Simulation summary

Calculations on monoclinic KClO3 (P21/m) with r2SCAN0 yield a volume of 17 Å³ per atom. When it is measured, the volume is 17.05 Å³/atom (diffraction).
With r2SCAN meta-GGA, we obtain for the nickel rhodium selenide Ni2RhSe4 (P-1) a mean interband ε2 from 800 to 2500 nm of 30.
With r2SCAN meta-GGA, we obtain for the 121Sb Mössbauer spectrum of PtFeSbO6 (P-31c) an isomer shift against InSb (Sb) of 6.82 mm/s, a quadrupole coupling (Sb) of -2.62 mm/s, a field gradient Vzz (Sb) of 5.96 ×10²¹ V/m² and a field gradient's asymmetry (Sb) of 0.00.
Calculations on RbSnMoF6 (Imma) with r2SCAN+U yield a hole mass (along b) of 1.2 m_e, a hole mass (along a) of 2.5 m_e and a hole mass (along c) of 9.3 m_e.